Calculated properties

| Compound | Symmetry | System | Theory | Result | experimental value |
|---|---|---|---|---|---|
| hexagonal Ni3Sn | - | - | PBEsol | magnetic moment 0.00 μB per atom | - |
| Cs2Li2PuO6 | No. 166 | - | r2SCAN | first-neighbor distance r(Li–O) 1.87 Å; first-neighbor distance r(Pu–O) 1.96 Å; first-neighbor distance r(Cs–O) 3.16 Å | - |
| Tl2TiO3 | No. 62 | - | a fit to the RPA's screening (on r2SCAN's bands) | reciprocal screening length 1.22 Å⁻¹ | - |
| V5W4Zn | No. 123 | - | r2SCAN | elastic constant C11 343 GPa; elastic constant C12 182 GPa; elastic constant C13 146 GPa; elastic constant C33 277 GPa; elastic constant C66 65.1 GPa | - |
| film of cubic CsAu (110) on tetragonal CuGaS2 (110) | - | - | r2SCAN+rVV10 with HSE06 band edges | hole barrier from CsAu into CuGaS2 -0.399 eV; electron barrier from CuGaS2 into CsAu -1.51 eV | - |
| bct Sn | I4/mmm | - | TPSS | mean atomic volume 26.9 Å³/atom | volume = 29.51 Å³/atom (diffraction) |
| CaAu2As2 | No. 139 | - | WC | density of electronic states g(E) within roughly 0.2 eV on either side of the Fermi level 0.318 states/eV per atom | - |
| chalcopyrite LiInTe2 | No. 122 | - | r2SCAN+rVV10 | mean phonon frequency ⟨ω⟩ for Li atoms 309 cm^-1; mean phonon frequency ⟨ω⟩ for In atoms 117 cm^-1; mean phonon frequency ⟨ω⟩ for Te atoms 95 cm^-1 | - |
| orthorhombic Sb2Se3 | No. 62 | arsenic at the selenium position (As(Se)), Wyck. 4c, x/a = 0.37, y/b = 0.25, z/c = 0.55 | HSE06 | transition level ε(1+/1-) measured from the VBM 0.68 eV; transition level ε(1+/1-) measured down from the CBM 0.76 eV | - |
| thortveitite-type In2Si2O7 | - | - | r2SCAN | magnetic moment 0.00 μB per atom | - |
| BaZn(CN2)2 | No. 61 | - | r2SCAN | computed VBM–CBM gap 4.04 eV | - |
| Na4FeO3 | No. 9 | - | HSE06 | electronic part of the relative permittivity (ε_el) 2.98; RI 1.73; optical birefringence 0.084; below-gap reflectance 0.071; electronic polarizability volume 11.2 Å³ per formula unit | - |